{"formula": "CGeTi2 MAX phase", "sg": "No. 194", "xc": "HSE06+D3", "Debye characteristic temperature [K]": 680, "lab value": "Debye temperature = 728 K (211 MAX phase, from elastic constants)"}
{"formula": "yttrium hexaboride (YB6)", "sg": "No. 221", "xc": "PBE0", "Debye characteristic temperature [K]": 704, "lab value": "Debye temperature = 706 K (CaB6-type cubic, single crystal, calorimetric, low-temperature specific heat)"}
{"formula": "antiperovskite CCo3Zn", "xc": "r²SCAN", "remark": "metallic, and in good metals electrons carry most of the heat", "Debye characteristic temperature [K]": 515, "lower limit of lattice thermal conductivity [W/m·K]": 1.5}